formula; space group; system; method; remark; volume [Å³ per atom]; observed
TiFeIrZn; F-43m; -; r2SCAN+rVV10; doubtful; 13.6; -
RbSm2Ag3Se5; Cmcm; -; r2SCAN+rVV10; -; 26.0; volume 26.06 Å³/atom (diffraction)
V2FePt3; Cmmm; -; DFT (r2SCAN); not the ground state; 14.0; -
Ti2Co3Si; P63/mmc; -; DFT (r2SCAN); -; 12.1; -
RbTaF6; Fm-3m; -; DFT (r2SCAN); -; 26.3; -
TiPt3; Pmmn; -; EAM (force field); -; 15.6; TiPt3 (P-3m1): volume 14.61 Å³/atom (diffraction)
orthorhombic calcium zirconate; Pnma; -; DFT (r2SCAN); -; 12.9; volume 12.87 Å³/atom (diffraction)
LaThRu2As2O2; P4mm; -; DFT (r2SCAN); -; 17.4; -
Ge2SeS; Pmc21; -; DFT (r2SCAN); -; 23.4; -
AgCl2F2; P4/mbm; -; r2SCAN+rVV10; -; 18.1; -
RhPdIn2; P4/mmm; P4/mmm chemical order, 67% hetero-pairs; DFT (r2SCAN); -; 16.9; -
CuRh2Se4; Fd-3m; -2.25% (100) biaxial strain; DFT (r2SCAN); -; 19.2; -
cubic perovskite barium stannate; -; -; DFT (LDA); -; 13.6; volume 13.87 Å³/atom (diffraction)
Sr2Co(SeO3)2Cl2; P21/c; -; r2SCAN+U; -; 16.4; -
magnesium hydroxychloride (Mg(OH)Cl); P63mc; -; r2SCAN+rVV10; -; 12.6; -
ZrPtGe; P63mc; -; DFT (LDA); -; 17.2; ZrPtGe (Pnma): volume 16.91 Å³/atom (295 K, diffraction)
Mg4TeSe3; Pm-3m; -; DFT-PBEsol; -; 21.7; -
CaRh3GaGe; P-6m2; -; DFT (r2SCAN); -; 17.1; -
Ti6TaAl3; P21/m; -; DFT (r2SCAN); -; 16.7; -
KNaCl2; R-3m; -; r2SCAN+rVV10; -; 25.6; -
MgMo2O4; Fd-3m; at 12 GPa; MS-PBEl; -; 10.7; -
Ca2Au; Pnma; -; DFT (r2SCAN); -; 28.6; -
BaLaY4O8; Pmc21; -; DFT (r2SCAN); -; 15.1; -
Mg10ZnIn6; P-31m; -; DFT (r2SCAN); -; 22.8; -